First-principles data

r2SCAN+U predicts that Fe2VO4 [C2/m] has an E_f of -1.94 eV atom⁻¹. PBEsol predicts that cubic CdSe [F-43m, #216] (+1% biaxial strain parallel to (001)) has a conduction-band effective mass of 0.05 mₑ. Experimentally, CdSe (F-43m) has an electron mass of 0.119 m_e (film, doped, 10.5 nm, 4.2 K, cyclotron resonance). r2SCAN predicts that La2VReO6 [P21/c] has a largest local moment of 1.88 μB, a saturation magnetisation μ_0M_s of 0.00 T and an energetic preference for ferromagnetism over the lowest-lying alternative ordering of -260.2 meV per magnetic atom. PBEsol gives CsVOF₃ [P4mm, #99] a bandwidth of the frontier d states of 1.37 eV, a largest hopping integral in the frontier d bands of 0.166 eV, a number of dimensions spanned by the strong hopping paths of 2 and a spread of the on-site energies of the frontier d orbitals of 0.00 eV. r2SCAN predicts that ordered RuIn₀.₅Ga₁.₅ [C2, #5] has an E_f of -0.27 eV atom⁻¹. PBEsol gives hexagonal NiTe a mean Fermi speed of 5.191 10⁵ m/s, an intraband plasma frequency ω_p (E ∥ ab) of 5.598 eV, a Drude plasma frequency for light polarized along c of 6.637 eV, a (ρλ)_avg over directions of 8.294 10⁻¹⁶ Ω m², a ρλ perpendicular to the c-axis of 9.727 10⁻¹⁶ Ω m² and a ρ_0λ along c of 6.407 10⁻¹⁶ Ω m². r2SCAN predicts that Mo2IrCu [Pmm2] has an E_f of -0.05 eV atom⁻¹. PET-OMat-S (machine-learned potential) gives Föppl-structure LiO (+1.5% biaxial strain parallel to (11-20)) a volume of 8.5 Å³ per atom. Experiment gives unstrained LiO (P63/mmc) a volume of 8.37 Å³/atom (diffraction). r2SCAN+rVV10 gives HfZrAsBr2 [P3m1] a photon-energy span of the hyperbolic band of 1.15 eV, a CIE 1976 a,b chroma of 14, a perceptual lightness L* of 66, a CIELAB a* of -11, a yellowness (b*) of 9 and a lowest plasma energy ħω_p over all polarisations of 0.51 eV. r2SCAN+rVV10 gives ZnAl₂SiSe₂ [I-4m2, #119] a volume of 23.0 Å³ per atom. HSE06 predicts that Pb2As2O7 [C2/m] has a calculated smallest direct gap of 3.75 eV, a calculated band gap in the presence of spin-orbit coupling of 3.44 eV, a density of 6.09 g/cm³ and an energy relative to competing phases of 28 meV/atom. Measurements on Pb2As2O7 (phase not stated) find a density of 6.85 g/cm³ (given as specific gravity). r2SCAN predicts that RbTlI3Br [I4mm] has a total magnetic moment per atom of 0.00 μ_B/atom. HSE06 predicts that NaLu₂HF₆ [C2, #5] has a calculated smallest direct gap of 6.79 eV, a density of 6.37 g/cm³ and an energy relative to competing phases of 36 meV/atom. PBEsol gives BeTe [F-43m] (+2.4% biaxial strain in the (110) plane) a min. optical phonon freq. at Γ (imag. as negative) of 438.4 1/cm, a Tr(κ_L)/3 at room temperature of 66.16 W/mK and an isotropic average of the lattice thermal conductivity tensor at room temperature in the absence of isotopic disorder of 120.2 W/mK. PBEsol gives Pd₂HgTl [Fm-3m, #225] (wavelength: 633, thickness: 10) a lowest plasma energy ħω_p over all polarisations of 7.17 eV, a reflectivity R(λ = 633 nm) of 48 %, a plasmonic figure of merit −ε′/ε″ at 633 nm of 0.20, a perceptual lightness L* of 74, a CIELAB a* of 1 and a yellowness (b*) of 2. PBEsol gives LaRhSi₃ [I4mm, #107] an e-ph resistivity at room temperature (I ∥ ab) of 26.57 micro-ohm cm, a phonon contribution to the c-axis resistivity at room temperature of 31.53 micro-ohm cm, an electron-phonon mass enhancement parameter λ of 0.454 and an electronic mean free path at room temperature of 6.788 nm. Measurements on it find an electron–phonon coupling constant of 0.5 (BaNiSn3-type tetragonal, ceramic, by McMillan's formula, specific heat with McMillan inversion).